Ho5NiPb3 (space group P6_3/mcm), wavelength: 300, thickness: 10 by PBEsol, for the best-conducting or the mean polarisation (remark: above a zero of ε1 at 0.92 eV that is too damped to count) => lowest plasmon energy for the most conductive or the average polarisation 13.30 eV
copper(I) thiocyanate (space group P6_3mc) by r2SCAN meta-GGA => G 16.4 GPa, modulus of elasticity 44.7 GPa, negative ratio of transverse to axial strain 0.36, ρ 2.98 g cm⁻³, bulk modulus 45.0 GPa, universal anisotropic index 4.5 [measured: CuSCN (phase not stated): density 2.85 g/cm³ (288 to 298 K)]
YCrWO6 (space group Pna2_1) by r2SCAN meta-GGA => K0 181 GPa
RbCrP2Se3S4 (space group C2) by r²SCAN+rVV10 => formation energy relative to the convex hull 3 meV/atom, atomisation energy per atom 3.56 eV/atom, ρ 3.33 g cm⁻³
CaLa2HfO6 (space group R3) by r2SCAN meta-GGA (remark: signs depend on the cell's orientation) => SHG coefficient d31 1.19 pm/V, SHG coefficient d22 0.75 pm/V, SHG coefficient d11 0.72 pm/V, SHG coefficient d33 -0.59 pm/V
TaN (10-11) (P-62m) on a cubic Mo (110) substrate by r²SCAN+rVV10 => separation work 4.00 J/m^2, d_min (film–substrate) 1.96 angstrom, junction contact potential -0.621 eV
BaSrGa2Se5 (space group Pca2_1) by r2SCAN meta-GGA => ρ 4.67 g cm⁻³, E_hull (compound itself excluded from the hull) 107 meV/atom, atomisation energy per atom 3.88 eV/atom
double perovskite Ba2MnMoO6 by PBEsol+DMFT at 600 K => magnetic-ion character at the poorer band edge in DMFT, set to 0 if gapless or if a wide band determines the gap 0.00 %
CuMn3Sn2S8 (space group R3m) by r2SCAN meta-GGA => DOS at the Fermi level 0.34 per eV per atom
Tl4SiS4 (space group Cc) by r²SCAN and r²SCAN+rVV10 (remark: signs depend on the cell's orientation) => purely electronic Pockels coefficient r11 -1.32 pm/V, purely electronic Pockels coefficient r31 -0.13 pm/V, purely electronic Pockels coefficient r13 -0.40 pm/V, purely electronic Pockels coefficient r51 -0.38 pm/V, purely electronic Pockels coefficient r42 -0.89 pm/V, purely electronic Pockels coefficient r62 -0.01 pm/V
Y2RuZn2 (space group Immm) by r2SCAN meta-GGA => formation enthalpy -0.37 eV/atom
LaCoS3 (space group Pnma) by r2SCAN meta-GGA => K0 98 GPa
omega-niobium (space group P6/mmm), -1.5% axial strain in the [1-100] direction by HSE06 hybrid DFT => minimum optical phonon frequency ω_min at the Γ point (imaginary modes negative) -165.0 cm-1
CoPSe (space group Pca21) by r2SCAN meta-GGA => ratio of bulk modulus to shear modulus 1.19, longitudinal sound velocity 6.84 km s⁻¹, transverse elastic wave velocity vt 4.31 km s⁻¹, average sound speed v_avg 4.74 km s⁻¹, Debye temperature 579 K, κL,min 1.4 W/mK
MnCrN2 (space group P6_3/mmc) by r2SCAN meta-GGA => optical absorption per unit volume of a small spherical particle in water between 400 and 700 nm 13 μm²/μm³, optical absorption per unit volume of a small spherical particle in water between 700 and 1350 nm 5.3 μm²/μm³
Sr3Au4 (space group Immm) by r2SCAN meta-GGA (remark: metallic, and in good metals electrons carry most of the heat) => ratio of bulk modulus to shear modulus 2.55, longitudinal sound velocity 2.87 km s⁻¹, transverse elastic wave velocity vt 1.46 km s⁻¹, average sound speed v_avg 1.63 km s⁻¹, Debye temperature 160 K, κL,min 0.35 W/mK
BaAu5Ga2 (space group Immm) by r2SCAN meta-GGA => ε2^inter(3 eV) 6.4, ε2^inter(5 eV) 6.5
HfTe4 (space group P2_1/m) by r²SCAN+rVV10 => formation enthalpy -0.57 eV/atom
Y4AsS2 (space group C2/m) by r2SCAN meta-GGA => interband ε2 averaged over 800–2500 nm 21
thorium nitride chloride (space group P4/nmm), p-type carriers by HSE06+SOC => Seebeck coefficient S at T = 900 K and doping concentration 1e+18 cm⁻³ 797 μV/K, Seebeck coefficient S at T = 900 K and doping concentration 1e+19 cm⁻³ 599 μV/K, Seebeck coefficient S at T = 900 K and doping concentration 1e+20 cm⁻³ 401 μV/K, Seebeck coefficient S at T = 900 K and doping concentration 1e+21 cm⁻³ 204 μV/K
IrClF4 (space group P2_1) by r²SCAN+rVV10 => size of the spin moment per iridium atom with spin-orbit interaction included 0.72 μB
Sr2Cu3AgGa4 (space group P-4m2) by r2SCAN meta-GGA => ε2^inter(3 eV) 4.4, ε2^inter(5 eV) 5.7
NiMn2Te2 (space group Ibam) by r²SCAN+rVV10 => density of states effective mass for electrons 5.1 m_e, effective DOS Nc (T = 300 K) 2.9e+20 cm⁻³, gap to the next-higher conduction band in the same spin channel 0.01 eV, effective mass of a hole (m*h) 0.51 m_e, hole DOS mass mdh 0.80 m_e, effective DOS Nv (T = 300 K) 1.8e+19 cm⁻³
marcasite iron ditelluride, substitutional N on the Te site (N_Te) by r²SCAN with HSE06 band edges => number of unpaired electrons in the 0 charge state 1
ScGaTe2 (space group R-3m) by r²SCAN+rVV10 => average Bader volume of Sc 12.1 Å³, average Bader volume of Ga 21.2 Å³, average Bader volume of Te 38.6 Å³
NbVF6 (space group Fm-3m) by r²SCAN+U and HSE06 (remark: has imaginary modes) => maximum polar LO phonon wavenumber 654 cm-1
La3Rh2Sn4 (space group C2/m) by r2SCAN meta-GGA => ε2^inter(0.5 eV) 44, ε2^inter(0.75 eV) 34, ε2^inter(1 eV) 26, ε2^inter(1.25 eV) 23, ε2^inter(1.5 eV) 21, ε2^inter(2 eV) 16
Ca8As5Se (space group I-4) by r²SCAN+rVV10 => ρλ figure of merit along the worst transport axis 47.7 ×10⁻¹⁶ Ω m²
Hf2Pd2InBi (space group I-42d) by r²SCAN+SOC (remark: The undoped crystal's own electrons and holes change the coefficient by 10 μV/K or more up to 10¹⁹ per cm³ at 600 K and up to 10²⁰ at 900 K, and the second set's often at heavier doping and lower temperature too. Those values, of which some even have their sign reversed, hang on the gap, and on giving electrons and holes the same relaxation time. HSE06 gives these bands a gap of 0.46 eV) => Seebeck coefficient at zero doping and 300 K with 1/τ(E) ∝ DOS(E) -397 μV/K, Seebeck coefficient at zero doping and 600 K with 1/τ(E) ∝ DOS(E) -156 μV/K, Seebeck coefficient at zero doping and 900 K with 1/τ(E) ∝ DOS(E) -101 μV/K
Zr3Mn2Pd (space group P4/mmm) by r2SCAN meta-GGA => closest Zr–Mn contact distance 2.90 angstrom, closest Zr–Pd contact distance 2.90 angstrom
C10H10Cl2 (space group P21) by r²SCAN+rVV10 => average volume per atom 9.9 Å³ per atom [measured: volume 10.33 Å³/atom (150 K, diffraction)]
GdIBr (space group R3m) by r²SCAN+rVV10 => E_hull (compound itself excluded from the hull) 12 meV/atom